* Rh2Pd5Pt5 (C2/m): r2SCAN E_form -0.01 eV atom⁻¹
* CsHgIBr2 (P2_1/m): r²SCAN+rVV10 occupation n_5p per Cs atom 6.0, normalized first moment of the occupied Cs 5p projected density of states about the VBM -6.97 eV, occupation n_5d per Hg atom 10, normalized first moment of the occupied Hg 5d projected density of states about the VBM -5.80 eV, occupation n_5p per I atom 5.4, normalized first moment of the occupied I 5p projected density of states about the VBM -1.05 eV
* W2N3 (ditungsten trinitride) (P6_3/mmc), pressurized to 3 GPa: r²SCAN+D3(BJ) lattice constant a 2.880 Å, length of lattice vector c 15.05 Å, density 12.59 g/cm^3, ⟨dNN⟩ 2.040 Å, minimum first-shell distance around W 1.998 Å, longest W bond length in the first coordination shell 2.209 Å [expt.: W2N3 (P63/mmc) at ambient pressure: a = 2.89, c = 15.286 Å]
* Fe4Ir (R-3m): r2SCAN bulk modulus K 207 GPa
* Tl2GaCrO6 (C2/m): r2SCAN occupation n_6s per Tl atom 0.8, EF-referenced center of mass of the occupied Tl 6s partial DOS -6.30 eV, occupation n_6p per Tl atom 0.7, EF-referenced center of mass of the occupied Tl 6p partial DOS -4.14 eV, occupation n_4s per Ga atom 0.5, EF-referenced center of mass of the occupied Ga 4s partial DOS -7.03 eV
* K6MoP4 (P6_3mc): r²SCAN+rVV10 shifted to the HSE06 gap calculated absorption threshold measured from the band-gap energy 0.14 eV, photon energy at which the direct absorption coefficient reaches 10 μm⁻¹ 1.96 eV, direct absorption coefficient at 589 nm 36 per μm, η_max of an ideal 0.5 μm thick solar cell (direct transitions only) 27.0 %
* vacancy-ordered double perovskite Cs2SnBr6 (Fm-3m): HSE06 calculated band-gap energy 2.36 eV
* La2RuPdC (P4/mmm): r2SCAN elastic modulus c11 164 GPa, elastic modulus c12 59.3 GPa, elastic modulus c13 37.5 GPa, elastic modulus c33 361 GPa, elastic modulus c44 9.6 GPa, elastic modulus c66 28.0 GPa
* C26H6F10N2 (P-1): r²SCAN+rVV10 n-type DOS effective mass 7.2 m0, electron effective density of states (Nc) at room temperature 4.9e+20 per cm³, gap to the next-higher conduction band 0.11 eV, hole effective mass mh* 5.3 m0, hole DOS mass mdh 5.9 m0, effective density of states in the valence band at room temperature 3.6e+20 per cm³
* Mg4In2Ga3 (C2/m): r2SCAN interband part of Im ε(ω) at a photon energy of 3 eV 7.5, interband part of Im ε(ω) at a photon energy of 5 eV 1.5
* CeBeH5 (Imm2): r2SCAN Be–H nearest-neighbor distance 1.48 Å, Ce–H nearest-neighbor distance 2.34 Å
* K2CoI3Br (P21/m): r²SCAN+U+rVV10 size of the spin moment per cobalt atom with spin-orbit interaction included 2.55 μ_B
* Cu2ScGaO4 (P-3m1), F dopant on an O site (F_O), 2d (1/3, 2/3, z) with z = 0.09, growth limit where the defect's ΔHf is lowest: r²SCAN with HSE06 band edges formation energy (charge +1, Fermi level at VBM) 0.48 eV, formation energy (charge 0, Fermi level at VBM) 2.94 eV
* Pt7Cu (Fm-3m): r2SCAN density 19.95 g/cm^3, energy relative to competing phases -10 meV per atom, E_coh 5.52 eV atom⁻¹, N(EF) 1.17 per eV per atom [expt.: density = 19.958 g/cm³ (kitagohaite, Ca7Ge type, calculated from X-ray cell)]
* Ce2ScB6C3 (P6/mmm): r2SCAN N(EF) 0.42 per eV per atom
* TiV2 (I4/mmm), (103) surface: r2SCAN work function φ 4.45 eV
* Ca2Ni2Ge3 (Cmcm): r2SCAN E_form -0.51 eV atom⁻¹
* AgMg(SO4)2 (P21/c): r2SCAN band gap pressure coefficient 13.2 meV/GPa, calculated band gap volume deformation potential -0.76 eV, calculated dE_g^dir/d ln V -0.84 eV, logarithmic volume derivative of the magnetic moment -0.17, bulk modulus B 57.7 GPa
* C18H12Lu2O14(1 1 0) surface (P-1), top layer half a plane of H2O2, then H, half a plane of H2O2 and 2 C, from the bulk band edges: HSE06 surface EA 3.36 eV
* Ni(111) on an YAg(111) substrate: r²SCAN+rVV10 work of separation per unit area 2.96 J m-2, shortest nearest-neighbor distance across the interface 2.55 Å, contact potential difference 1.38 eV
* TaMn2 (I4/mmm): PBEsol lowest zone-centre optic mode frequency (negative when imaginary) 108.3 cm^-1
* IrGe2 (Pnnm): r2SCAN V/N 17.1 A^3/atom
* Mn6Co5Ga (Cmmm), j: 0.6, double counting: fixed, bands: r2scan, kelvin: 600: r²SCAN+DMFT at 600 K with J = 0.6 eV and a fixed double counting relative change in ρ at one-tenth of the assumed scattering rate 4 %, thermoelectric power factor S²σ of the paramagnetic phase at 600 K from DMFT 0.1 μW/(cm K²), electronic contribution to the thermal conductivity of the paramagnetic phase at 600 K (DMFT) 13.1 W/mK
* SrBiSe2F (P4/nmm), Se vacancy (V_Se), 2c (0.25, 0.25, 0.81): DD-RSH-CAM (remark: further charges may be stable; By its imaginary polar vibration the perfect crystal would distort at 0 K, and these numbers are for the undistorted form) ε(+2/+1) − Ev 0.93 eV, Ec − ε(+2/+1) 0.00 eV, ε(+1/0) − Ev 0.93 eV, Ec − ε(+1/0) 0.00 eV
* La2Ag3Al5 (Ibam): r2SCAN resistivity–mean free path product along the worst axis 21.5 ×10⁻¹⁶ Ω m²
* NaCaNiH6 (F-43m): r2SCAN weight fraction released as H2 in the first step 1.58 %
* Bi7Nb3O18 (P1), F dopant on an O site (F_O), at (0.31, 0.47, 0.93) on Wyckoff site 1a, growth optimized to form this defect: r²SCAN with HSE06 band edges (remark: further charges may be stable) formation energy (charge +1, Fermi level at VBM) -1.95 eV
* Ba2LaCu5S6 (C2/m), at 300 K: r2SCAN third-order force as a percentage of the second-order force for classical thermal displacements 23, percent of heat-carrying phonon scattering due to four-phonon processes 11, percentage contribution of tunneling to thermal conductivity 16
* orthorhombic Sb2Se3 (Pnma), Sn on Sb's site, site 4c at 0.36 0.25 0.96: r²SCAN+rVV10 with HSE06 band edges (remark: further charges may be stable) ε(+1/-1) − Ev 0.46 eV, Ec − ε(+1/-1) 0.95 eV
* YBi(AsO4)2 (I-4m2): r2SCAN energy above the convex hull 13 meV per atom, E_coh 4.92 eV atom⁻¹, density 5.83 g/cm^3, E_form (SOC) -1.963 eV atom⁻¹
* KBaHg4 (Imm2): r2SCAN interband part of Im ε(ω) at a photon energy of 3 eV 9.7, interband part of Im ε(ω) at a photon energy of 5 eV 2.7
* LaNb7O12 (P21/c): r2SCAN electron m* at 15° relative to [10−1] 1.7 m0, effective mass of electrons along the crystallographic b axis 4.0 m0, electron m* at 17° relative to [101] 5.7 m0